Calculated properties

At the HSE06 hybrid DFT level, tetragonal Cs2NiF5 (P4/mmm, #123) shows a computed band gap of 3.67 eV.
At the r2SCAN meta-GGA level, paratellurite (TeO2) shows a band edge's slope at 300 K (valence edge at a fixed lattice) of 0.41 meV/K, a band edge's zero point shift (valence edge at a fixed lattice) of 230 meV and a band edge's shift at 300 K (valence edge at a fixed lattice) of 307 meV.
According to r2SCAN meta-GGA, monoclinic Sr2AgSbO6 (P2_1/c, #14) (600 K) has a lattice thermal conductivity within one 100 nm grain (a) of 2.5 W/(m K), a lattice thermal conductivity within one 100 nm grain (b) of 2.1 W/(m K) and a lattice thermal conductivity within one 100 nm grain (c) of 1.8 W/(m K).
At the r2SCAN meta-GGA level, rhombohedral FePd3 (R-3m, #166) shows a states at the Fermi level of 0.70 per eV per atom.
According to r2SCAN meta-GGA, triclinic BaSrLaBiO6 (P-1, #2) has a gap slope with pressure of 36.8 meV/GPa, a computed gap slope with log volume of -4.27 eV, a computed least direct gap slope with log volume of -6.06 eV and a hydrostatic bulk modulus of 116 GPa.
At the r2SCAN+rVV10 level, monoclinic K3LaAc2Te6 (C2/m, #12) shows a formation energy of -1.75 eV per atom.
At the r2SCAN meta-GGA level, orthorhombic CsAuHgTeSe (Pmma, #51) (superlattice, 2/2 stacking) shows a hole mass (harmonic mean over directions) of 0.605 m_e.
According to r2SCAN+rVV10, orthorhombic BaInAs (Pnma, #62) has a density of 5.73 g/cm³, an energy above competing phases of -19 meV/atom, a cohesive energy of 3.66 eV/atom and a states at Fermi level of 0.08 per eV per atom.
At the r2SCAN+rVV10 shifted to the HSE06 gap level, rhombohedral TlIn2NpBr6 (R3, #146) shows a refractive index at long wavelengths of 2.03, an electronic permittivity of 4.12, a refractive index at 589 nm of 2.10, a birefringence at long wavelengths of 0.008, a birefringence at 589 nm of 0.000 and a Abbe number of 19.
At the DFT (PBEsol) level, Mg3Sn3S4Se2 (P3m1) shows a density of states within about 0.4 eV of the Fermi level of 0.111 states/eV per atom, a shear modulus (Hill average) of 30.19 GPa, a Young's modulus (Hill average) of 78.03 GPa, an elastic constant C11 of 90.74 GPa, an elastic constant C12 of 34.03 GPa and an elastic constant C13 of 53.96 GPa.
At the r2SCAN meta-GGA level, a self-trapped hole in Ca5ZnO6 (C2/m) shows a trapping energy of 0.58 eV, a level above valence band of 1.51 eV, a distortion energy of 0.93 eV and a hopping barrier of 0.12 eV.
At the HSE06 hybrid DFT level, monoclinic C10H10BaO8S2 (C2/c, #15) shows an electronic permittivity of 2.82, a refractive index of 1.68, a birefringence of 0.108, a reflectance below the gap of 0.064 and an electronic polarisability of 29.0 Å³ per formula unit.
At the r2SCAN meta-GGA level, cubic Fe2CoGe (F-43m, #216) shows a density of 8.77 g/cm³, an energy above competing phases of 48 meV/atom, a cohesive energy of 4.57 eV/atom and a states at Fermi level of 0.68 per eV per atom.
According to r2SCAN meta-GGA, tetragonal CuGaAl4Se8 (P-42m, #111) (remark: signs depend on the cell's orientation) has a piezoelectric strain coefficient (d14) of -2.5 pC/N and a piezoelectric strain coefficient (d36) of -1.6 pC/N.
At the DFT-LDA level, hexagonal SrPd3Au2 (P6/mmm, #191) shows a formation energy of -0.47 eV per atom.
At the PBE+D3 level, orthorhombic PbHfO3 (Pbam, #55) shows a volume of 14.2 Å³ per atom. In the lab, it shows a volume of 14.10 Å³/atom (100 K, diffraction).
According to r2SCAN+rVV10, α-TeI (P-1) has an electron density of states mass of 0.30 m_e, an effective density of conduction states at 300 K of 4.2e+18 per cm³, a distance to the next conduction band of 0.21 eV, a hole mass of 1.8 m_e, a hole density of states mass of 3.3 m_e and an effective density of valence states at 300 K of 1.5e+20 per cm³.
At the r2SCAN meta-GGA level, triclinic BaBi6O4(PO4)4 (P-1, #2) shows an electrons per atom (filled shells, Ba 5p) of 5.9, a band centre from the valence band top (filled shells, Ba 5p) of -9.96 eV, an electrons per atom (filled shells, Bi 6s) of 1.8, a band centre from the valence band top (filled shells, Bi 6s) of -7.81 eV, an electrons per atom (filled shells, Bi 6p) of 1.3 and a band centre from the valence band top (filled shells, Bi 6p) of -3.59 eV.
At the r2SCAN meta-GGA level, CrMnRuSi (F-43m) shows a mean Bader basin volume (Cr) of 10.7 Å³, a mean Bader basin volume (Mn) of 10.3 Å³ and a mean Bader basin volume (Si) of 13.2 Å³.
At the r2SCAN meta-GGA level, orthorhombic TaMnSi2 (Cmmm, #65) shows a density of 9.09 g/cm³, an energy above competing phases of 16 meV/atom, a cohesive energy of 5.59 eV/atom and a states at Fermi level of 0.42 per eV per atom.
According to r2SCAN meta-GGA, antifluorite Mg2Sn (Fm-3m, #225) (remark: without LO-TO splitting) has a highest zone-center phonon of 224 cm⁻¹. Experiment gives it a highest zone-centre phonon of 221 cm⁻¹ (antifluorite, ceramic, 300 K, Raman spectroscopy).
At the r2SCAN meta-GGA level, the Be–Cu antisite pair in tetragonal Cu2BeSiS4 (I-42m, #121) (charge: 0) shows an energy to exchange two nearby atoms of 0.13 eV.
At the r2SCAN meta-GGA level, tetragonal FePd (P4/nmm, #129) shows a mean Bader charge (Fe) of 0.38 e and a mean Bader charge (Pd) of -0.38 e.
According to r2SCAN meta-GGA, orthorhombic YZn2In (Pmma, #51) has a reflectance (450 nm) of 59 %, a reflectance (550 nm) of 60 %, a reflectance (633 nm) of 60 % and a reflectance (650 nm) of 60 %.
According to r2SCAN meta-GGA, the 121Sb Mössbauer spectrum of TiSb (P213) has an isomer shift against InSb (Sb) of 0.72 mm/s, a quadrupole coupling (Sb) of 3.56 mm/s, a field gradient Vzz (Sb) of -8.13 ×10²¹ V/m² and a field gradient's asymmetry (Sb) of 0.00.
At the DD-r2SCANH with spin-orbit coupling level, pyrite-type MgSe2 shows a computed band gap of 2.99 eV.
According to r2SCAN meta-GGA, trigonal Ba9In3O2 (P-3m1, #164) has a magnetic moment of 0.16 μB per atom.
At the r2SCAN meta-GGA level, rhombohedral Sc2PS (R-3m, #166) shows a formation energy of -1.97 eV per atom.
At the N12 level, HfZrAg (I4mm) shows a lowest optical phonon at the zone centre (negative if imaginary) of 106.2 cm⁻¹.
According to r2SCAN meta-GGA, a random alloy of Hf2Ge0.5Ga0.5 (I4/mcm) has a mean nearest neighbour distances (Hf–Ge) of 2.84 Å, a mean nearest neighbour distances (Hf–Ga) of 2.84 Å, a mean nearest neighbour distances (Ge–Ge) of 2.67 Å, a mean nearest neighbour distances (Ge–Ga) of 2.63 Å and a mean nearest neighbour distances (Ga–Ga) of 2.60 Å.
According to HSE06 hybrid DFT, electrons trapped by the film itself in amorphous Al2SiO5 (remark: this method failed its lab check; a learned potential made the glass; HSE06 spreads holes too much in silica; often metastable) has a standard deviation over sites of the transition level above valence band (0/-1) of 0.20 eV.
At the HSE06 hybrid DFT level, monoclinic Rb2YBiTe4 (P2/m, #10) shows a computed band gap of 2.19 eV.